HSE run on Pb2SSe (space group P3m1) finished: calculated bandgap energy = 0.7 eV [experiment: PbS0.5Se0.5 (alloy, Fm-3m): band gap = 0.33 eV (300 K)]
a learned potential, Reuss's bound at 300 K, on a structure that the potential relaxed and DFT didn't run on Sr2Pd3Ge4 (space group Cmcm) finished: bulk modulus in the Reuss approximation at 300 K computed with a machine-learned force field = 80.5 GPa